At the DFT-r2SCAN level, Sc₁₀As₃Se₃ in P-62m, no. 189 shows a first-neighbor distance r(Sc–Se) of 2.68 Å, a first-neighbor distance r(Sc–As) of 2.69 Å and a dNN(Sc–Sc) of 2.77 Å.
According to DFT-r2SCAN, the Fe-Co-Al compound Fe₄CoAl in P4/mmm, no. 123 has an ε″ (interband, 3 eV) of 16 and an ε″ (interband, 5 eV) of 5.0.
At the r2SCAN+rVV10 level, Ba₂YNpS₆ (barium yttrium neptunium sulfide) in P2₁/c, no. 14 shows a net magnetic moment μ of 0.00 Bohr magnetons per atom.
At the DFT-r2SCAN level, EuCu2O4 in I41/a shows a computed bandgap of 0.00 eV.
At the r2SCAN+rVV10 with HSE06 band edges level, Sn on In's site in In7AlP8 in F-43m (site 4a at 0 0 0, in the growth that favours it most) shows a formation energy with the Fermi level at midgap of -0.06 eV.
At the DFT-PBEsol level, CaAlIn5 in P4/mmm shows a C33 of 59.51 GPa, a C44 of 13.81 GPa, a Poisson's ratio (Hill) of 0.357, a polycrystalline P-wave velocity of 3.246 km s⁻¹, a transverse wave speed cT in a polycrystalline solid of 1.531 km s⁻¹ and a ΘD (elastic) of 175.7 K.
According to DFT-r2SCAN, RhPtZn2 in P4/mmm has a bulk modulus K of 198 GPa.
According to r2SCAN+U, Ba₂NiRhO₆ (barium nickel rhodium oxide) in Fm-3m, no. 225 has a magnitude of e²qQ/h at the Ni site of 0.471 MHz, a position of the highest-frequency peak in the nickel NQR spectrum of 0.235 MHz, an electric field gradient (EFG) Vzz at rhodium nuclei of 0.47 ×10²¹ V/m², an asymmetry parameter of the electric field gradient at Rh of 0.00, an electric field gradient (EFG) Vzz at oxygen nuclei of 11.3 ×10²¹ V/m² and an asymmetry parameter of the electric field gradient at O of 0.00.
At the r2SCAN+rVV10 level, C14H18Cu2N2O14 in P-1 shows an energy above hull (E_hull) of 152 meV atom⁻¹, a cohesive energy of 4.81 eV per atom and a theoretical density of 2.06 g/cm3.
At the DFT-r2SCAN level, the Ta-Ga compound Ta₅Ga₃ in I4/mcm, no. 140 shows a Bader volume averaged over Ta sites of 16.8 Å³ and a Bader volume averaged over Ga sites of 16.4 Å³.
At the r2SCAN with HSE06 band edges level, a F atom occupying a S lattice site (F_S) in ordered Mg₀.₂₅Zn₀.₇₅S in P-43m, no. 215 shows a (+1/−1) defect level above the top of the valence band of 2.78 eV and a (+1/−1) defect level below the bottom of the conduction band of 0.79 eV.
At the r2SCAN+SOC level, electrons in BaSrMg2F8 in I-4 shows a Seebeck coefficient (1e+18 cm⁻³ doping, 900 K) of -556 μV K⁻¹, a Seebeck coefficient (1e+19 cm⁻³ doping, 900 K) of -359 μV K⁻¹ and a Seebeck coefficient (1e+20 cm⁻³ doping, 900 K) of -173 μV K⁻¹.
At the r2SCAN+U level, MgGaMoO₄ (magnesium gallium molybdenum oxide) in Imma, no. 74 shows a me* along c of 0.45 m₀, an electron effective mass me* along the a direction of 0.47 m₀ and a b-axis electron effective mass of 0.49 m₀.
According to DFT-r2SCAN, KScO2 in R-3m has a position of the strongest infrared absorption band of 275 1/cm, an intensity of the strongest IR band of 2481 km/mol, a sum of IR intensities of 3105 km/mol and a wavenumber of the highest-lying longitudinal polar phonon of 615 1/cm.
According to DFT-HSE06, cubic GaV₄S₈ has a computed bandgap of 0.26 eV. When it is measured, the band gap is 0.2 eV (single crystal, 300 K, extrapolation of the optical conductivity edge).
At the r2SCAN with HSE06 band edges level, Ga on Ge's site in α-Ga4GeO8 in C2/m (in the growth that favours it most) shows a formation energy with the Fermi level at midgap of 0.94 eV.
According to r2SCAN+rVV10, Ca₁₅Mg₆Sb₄As₂S₁₂(31-5) surface in C2/m, no. 12 (remark: may be polar) has a surface energy per unit area of 0.69 J/m².
According to PBE0, ilmenite-type cobalt titanium trioxide has a computed bandgap of 4.54 eV. Experiment gives CoTiO3 (R-3) a band gap of 2.25 eV.
At the DFT-PBEsol level, ZnSiO3 in Amm2 shows a formation energy per atom of -2.24 eV per atom. Measurements on ZnSiO3 (phase not stated) find a formation enthalpy of -1260 kJ/mol (298 K).
At the optB88-vdW level, Na₁₆SbSe₁₅ in P3m1, no. 156 shows a maximum atom-resolved spin moment of 0.215 μ_B.
At the MACE-MPA-0 (machine-learned potential) level, Co₂Zn₂Ge (cobalt zinc germanide) in P-3m1, no. 164 (-2.4% uniaxial strain along [11-20]) shows a strain-induced change in total energy of 3.343 meV atom⁻¹ and a uniaxial stress (+ tensile, − compressive) of -3.129 GPa.
At the DFT-r2SCAN level, the Pd-Pt-Cu compound Pd₅Pt₂Cu in I4/mmm, no. 139 shows a hyperbolic window width of 0.00 eV and an interband ε2 averaged over 800–2500 nm of 58.
At the DFT-r2SCAN level, In₂Ga₃P₃O₃ in Pmm2, no. 25 shows a formation energy per atom of -0.95 eV per atom.
At the r2SCAN+rVV10 level, C18H32O22Y2 in P-1 shows a density of states effective mass for electrons of 7.7 m₀, an effective density of states at the conduction band edge at 300 K of 5.4e+20 cm^-3, an energy separation to the next conduction band of 0.17 eV, a hole effective mass mh* of 9.3 m₀, a valence band DOS mass of 9.2 m₀ and a NV (300 K) of 7e+20 cm^-3.